| formula | space group | case | theory | remark | electron work function [eV] | experiment |
|---|---|---|---|---|---|---|
| Ti3MoCo2 | - | slab cut parallel to the (101) plane, slab thickness ca. 9 Å, Miller indices {310} in the underlying cubic lattice, Rh substitution at the outermost Co positions | DFT (r2SCAN) | doubtful | 4.0 | - |
| ErMgHg2 | Fm-3m | (211) slab | DFT-LDA | - | 3.9 | - |
| alpha-zirconium | P63/mmc | (10-11) slab | DFT (r2SCAN) | - | 3.8 | Zr (P63/mmc): work function 3.95 eV (photoelectric yield) |
| Hf2PdH2 | I4/mmm | (101) slab, film thickness 12.2 Å | r2SCAN+SOC | - | 3.7 | - |
| filled skutterudite UFe4P12 | - | (110) slab, half a plane of Fe2P2 termination above 2 P | DFT (r2SCAN) | - | 4.8 | - |
| ordered CaAuIn0.5Al1.5 | Cm | (001) slab, half a plane of Al termination above In | DFT (r2SCAN) | - | 4.2 | - |
| Ir2Pd3 | R-3m | (10-11) slab, film thickness 9.4 Å | DFT (PBEsol) | - | 5.2 | - |
| Si15As11 | P2/m | (101) surface | DFT (r2SCAN) | - | 5.0 | - |
| Zr5Sn3N | P63/mcm | (10-11) slab, Zr termination above N | DFT (r2SCAN) | - | 3.4 | - |
| CaY2Pd | P4/mmm | (110) slab, film thickness 5.0 Å | DFT (PBEsol) | - | 2.9 | - |
| Hf3O | R-3c | (11-23) slab | DFT (r2SCAN) | - | 3.9 | - |
| Ta3B4 | Immm | (001) slab, Ta termination above B | DFT (r2SCAN) | - | 4.1 | - |
| Ti3Co2Cu3 | P-62m | (10-10) slab, film thickness 11.2 Å | DFT (r2SCAN) | - | 3.9 | - |
| Ti6Ru7Be | R-3 | (07-72) slab | DFT (r2SCAN) | - | 3.9 | - |
| SrNi4Ga2 | I4/mcm | (101) slab, film thickness 7.9 Å | r2SCAN+rVV10 | - | 3.5 | - |
| Sc5SiS4 | I4/m | (100) surface, ending in half a plane of ScS over ScS, ScS and ScSi | DFT (r2SCAN) | - | 2.8 | - |
| CeYb3S6 | P21/m | (100) slab, S termination above Yb | r2SCAN+rVV10 | - | 5.0 | - |
| Sc5RhGa4 | P4/mmm | (110) slab, film thickness 9.3 Å | r2SCAN+SOC | - | 3.8 | - |
| MnGa2 | P-1 | (101) slab | DFT (r2SCAN) | - | 4.5 | - |
| ZrMo4 | - | slab cut parallel to the (100) plane, slab thickness ca. 7 Å, Miller indices {210} in the underlying cubic lattice, W substitution at the outermost Mo positions | optPBE-vdW | - | 4.6 | - |
| tetragonal Fe2B | I4/mcm | (100) surface, ending in Fe over Fe | DFT (r2SCAN) | - | 4.3 | Fe2B (I4/mcm): work function 3.3 eV |
| LaMg2 | P63/mmc | (0001) slab, 3 Mg termination above La | DFT (r2SCAN) | - | 3.8 | - |
| 1T-SiTe2 | P-3m1 | (0001) surface | vdW-DF3-opt2 | - | 5.0 | - |
| Ba2CaNbO6 | C2/m | (010) slab, film thickness 8.9 Å | EV93 | - | 5.0 | - |